Computed values

monoclinic intermetallic La$_{3}$Ni$_{4}$Ga$_{7}$ in C2/m, #12 by DFT-r2SCAN => nearest neighbours (Ni–Ga) 2.40 Å, nearest neighbours (La–Ni) 2.80 Å
NbRhTe5 in Cmcm by r²SCAN+rVV10 => mean Bader basin volume (Rh) 17.6 Å³, mean Bader basin volume (Nb) 14.6 Å³, mean Bader basin volume (Te) 31.5 Å³
MoO3 in Pna21 by r²SCAN+U => volume 13.5 Å³ per atom [lab value: MoO3 (Pnma): volume 12.69 Å³/atom (diffraction)]
rhombohedral palladium selenide (Pd$_{3}$Se$_{2}$) in R3, #146 by DFT-r2SCAN => lattice constant a 6.462 Å, lattice constant c 7.834 Å
CsLiPuCl6 in P-31c by r²SCAN+rVV10 => electron mass (in the ab plane) 32 m_e
K2NiF4-type C2S in I4/mmm, #139, (100) in-plane biaxial strain of +1% by r²SCAN+D4 (remark: without LO-TO splitting) => highest zone-center phonon frequency 773 cm⁻¹
Na2Mg(SO4)2·16H2O in P-1 by DFT-HSE06 => calculated band gap 7.22 eV
B_Si substitutional defect at the C54 TiSi$_{2}$(311)/Si(111) interface, impurity sheet density 1.3×10¹⁴ cm⁻² by DFT-HSE06 (remark: another sort of site lies lower; a nearly equal site gives another shift; the contact is strongly strained; the reference site may not be converged; a lone dopant may differ; an idealized interface; the same calculation in r2SCAN failed its lab check) => segregation energy (from the interior of Si) -0.94 eV, segregation energy (from the interior of C54-TiSi2) -1.90 eV, partition energy (inside C54-TiSi2 less inside Si) 0.96 eV
triclinic MoSb$_{2}$O$_{6}$(100) surface in P$\bar{1}$, #2, Sb termination above O and O by DFT-r2SCAN => outer atoms move out from slab middle (Sb) -0.45 Å
cubic intermetallic MgZrNi$_{4}$ in F$\bar{4}$3m, #216 by DFT-PBEsol => density of states within about 0.4 eV of the Fermi level 0.711 states/eV per atom, shear modulus (Hill average) 79.87 GPa, Young's modulus (Hill average) 207.1 GPa, elastic constant C11 249.3 GPa, elastic constant C12 129.4 GPa, elastic constant C44 96.79 GPa
tetragonal zinc gallium telluride in I$\bar{4}$, #82, temperature: 300 by Boltzmann equation in PET-MAD, on a structure that the potential relaxed and DFT didn't => mean lattice thermal conductivity at 300 K by the Boltzmann equation in a learned potential 6.22 W/(m K), lattice thermal conductivity in its best direction at 300 K by the Boltzmann equation in a learned potential 6.83 W/(m K), lattice thermal conductivity in its worst direction at 300 K by the Boltzmann equation in a learned potential 5.91 W/(m K), ratio of the best direction's lattice thermal conductivity to the worst's at 300 K by the Boltzmann equation in a learned potential 1.16, mean lattice thermal conductivity with one isotope of each element at 300 K by the Boltzmann equation in a learned potential 6.40 W/(m K), mean width of the phonons, as a share of their frequency, at 300 K by the Boltzmann equation in a learned potential 0.80 %
tetragonal intermetallic La$_{2}$Cu$_{4}$Zn$_{3}$Al in P$\bar{4}$m2, #115 by DFT-r2SCAN => states at the Fermi level 0.62 per eV per atom
tetragonal nickel monogermanide in P4/nmm, #129 by DFT-r2SCAN => states at the Fermi level 0.29 per eV per atom
triclinic MgV$_{4}$O$_{10}$·4H$_{2}$O(010) surface in P$\bar{1}$, #2, O termination above O and H, from the bulk band edges by DFT-HSE06 => surface ionization energy 7.03 eV
wurtzite-stannite CZGS in Pmn2$_{1}$, #31, aluminum on the germanium site (AlGe) by r²SCAN with HSE06 band edges => transition level above valence band (0/-1) 0.09 eV, transition level below conduction band (0/-1) 1.68 eV
Ruddlesden-Popper Fe$_{2}$Sr$_{3}$O$_{7}$ by r²SCAN+U => rms displacement at 298 K (Sr, c) 0.068 Å, rms displacement at 298 K (Sr, perpendicular to c) 0.076 Å, rms displacement at 298 K (Fe, c) 0.060 Å, rms displacement at 298 K (Fe, perpendicular to c) 0.054 Å, rms displacement at 298 K (O, c) 0.085 Å, rms displacement at 298 K (O, perpendicular to c) 0.085 Å